Calculated properties

Ta (Im-3m) by r2SCAN → relative spread of SC gap values 27 %, London length λL 32 nm, SC coherence length (ξ) 47 nm, electronic heat capacity coefficient renormalised by electron-phonon coupling 5.8 mJ/(K² mol of formula units), density of states at the Fermi level for both spins 1.22 per eV per atom, plasma frequency 8.9 eV; vs measured: Sommerfeld coefficient = 5.7 mJ/(mol K²) (cubic), plasma energy = 7.2 eV (295 K, Drude fit)